BaLaZnRuO6 in I-4, tetragonal by HSE06 => calculated band gap 2.63 eV
KNaCaSn in F-43m by r²SCAN => calculated band gap 1.03 eV
L12 TiZn3 by r²SCAN => calculated band gap 0.00 eV
CsRbNaSb in P-3m1 by r2SCAN+rVV10 => calculated band gap 0.78 eV
Cu3Zn3In in P3m1, trigonal by r²SCAN => calculated band gap 0.00 eV
LiBaSr2Sc2GaAs2O5 in Cmme, orthorhombic by HSE06 => calculated band gap 1.96 eV
NaVSi2O6 in C2/c by r2SCANh => calculated band gap 2.53 eV
Si3CSn2 in Imm2, orthorhombic, +1.5% biaxial strain in the (100) plane, other dimensions held by HSE03 => calculated band gap 0.00 eV
α-O in C2/m, monoclinic, -4.5% biaxial strain in the (100) plane by r2SCAN0 => calculated band gap 5.46 eV
BeHg3STe3 in Pmm2, orthorhombic by r²SCAN => calculated band gap 0.00 eV
KTiNbO5 in Pnma, orthorhombic by HSE06+D3 => calculated band gap 4.59 eV; vs experimental value: band gap 3.6 eV (powder)
CaCr(PO4)2 in P-3, trigonal by HSE06 => calculated band gap 1.79 eV
hexagonal Na3Sb in P63/mmc, hexagonal, at 2 GPa by TPSSh => calculated band gap 1.27 eV; vs experimental value: Na3Sb (hexagonal, Na3As type, P63/mmc): band gap 1.1 eV (n-type)
CsRbC2 in Pnma by HSE06 => calculated band gap 4.65 eV
C6H4CuN4O2 in P212121, orthorhombic by HSE06 => calculated band gap 3.06 eV
n = 3 Ruddlesden–Popper Sr4Ti3O10, at 12 GPa by M06-2X => calculated band gap 6.97 eV; vs experimental value: Sr4Ti3O10 (I4/mmm): band gap 3.39 eV (film, 49.3 nm, in the basal plane, ellipsometry and reflectivity)
ZnGa2GeN4 in I-42m, tetragonal by GW (G0W0@r2SCAN) => calculated band gap 3.24 eV; vs experimental value: ZnGa2GeN4 (alloy, P63mc): band gap 3.02 eV
Ra2BaNiO4 in P4/nmm, tetragonal by r2SCAN+U => calculated band gap 2.13 eV
K2FeVS4 in Fddd, orthorhombic by HSE06 => calculated band gap 2.01 eV
MgScNiCu in F-43m, cubic, (110) slab, 8.8 Å film by r²SCAN => calculated band gap 0.00 eV
Mg2C3 in C2/m, monoclinic, +3% biaxial strain in the (100) plane by TASK => calculated band gap 1.58 eV
Nb4Pd3Se12 in C2/m, monoclinic by HSE06 => calculated band gap 0.00 eV
clinopyroxene MgGeO3 in C2/c, monoclinic by r²SCAN => calculated band gap 3.45 eV; vs experimental value: MgGeO3 (Pbca): optical gap 5.68 eV (polycrystal, 295 K, diffuse reflectance)
ordered TiSi0.5Ge1.5 in Amm2, orthorhombic, on the lattice of Mo2SiGe3 by HSE06 => calculated band gap 0.00 eV
brannerite-type ZnV2O6 in C2/m, monoclinic, +1.5% biaxial strain in the (010) plane by r2SCAN0 => calculated band gap 4.69 eV; vs experimental value: unstrained ZnV2O6 (C2/m): band gap 2.09 eV (powder, diffuse reflectance)
SrGa2O4 in I-42d by r²SCAN => calculated band gap 3.51 eV; vs experimental value: SrGa2O4 (phase not stated): optical gap 4.7 eV (optical absorption)
Ba2CdB2O6 in C2/m, monoclinic by HSE06 => calculated band gap 4.99 eV
Cs2SmF5 in Pnma, orthorhombic by HSE06 (remark: 4f levels left out) => calculated band gap 8.67 eV
Rb3TlIn4Se4 in Cm, monoclinic by HSE06 => calculated band gap 0.19 eV
C4H6N4O2 in Cmcm, orthorhombic by HSE06 => calculated band gap 6.43 eV
TaV3Pd4 in Pmm2 by r²SCAN => calculated band gap 0.00 eV
Cs2HgCoCl6 in Fm-3m, cubic by HSE06 => calculated band gap 1.90 eV